DFT (r2SCAN) run on potassium lanthanum tetraphosphate (KLaP4O12) [P21] finished: shortest P–O distance = 1.49 angstrom, shortest La–O distance = 2.43 angstrom, shortest K–O distance = 2.81 angstrom
DFT (r2SCAN) run on amorphous Ti59Ta41 oxide (remark: a learned potential made the glass) finished: static dielectric constant = 24.038
DD-RSH-CAM run on ordered BeSe0.5S0.5 [I-42d], substitutional Li on the Be site (Li_{Be}) (remark: further charges may be stable) finished: (0/-) CTL above the VBM = 0.63 eV, (0/-) CTL below the CBM = 3.59 eV
HSE06 with spin–orbit coupling run on YWC2 [Pnma] finished: intrinsic c-axis conductivity normalised by the relaxation time τ at 300 K = 210 ×10¹⁸ per Ω m s, intrinsic c-axis conductivity normalised by the relaxation time τ at 600 K = 210 ×10¹⁸ per Ω m s, intrinsic c-axis conductivity normalised by the relaxation time τ at 900 K = 210 ×10¹⁸ per Ω m s
DFT (r2SCAN) run on AlB2-type yttrium diboride finished: thermal pressure coefficient along the a axis at 300 K = 3.2 MPa/K, ∂P_b/∂T at constant strain at 300 K = 3.2 MPa/K, c-axis thermal pressure coefficient at 300 K = 3.5 MPa/K
fully quasi-harmonic phonons in HSE06 (with r²SCAN's k-mesh correction) run on cristobalite-type BPO4 [I-4] finished: average linear thermal expansion coefficient at 300 K (HSE06, full QHA) = 6.1 ppm/°C; vs observed: linear thermal expansion coefficient 9.4 10⁻⁶/K (powder, 298 to 1173 K, high-temperature X-ray diffraction)
DFT (r2SCAN) run on barium monouranate (BaUO4) [Pbcm] (remark: without LO-TO splitting) finished: top zone-centre optical mode = 755 1/cm
r²SCAN+U run on Tl2Pu2Cl7 [Cmmm] finished: magnitude of the spin contribution to the plutonium magnetic moment in the presence of SOC = 5.01 μ_B, total spin moment (SOC included) = 10.72 μB per formula unit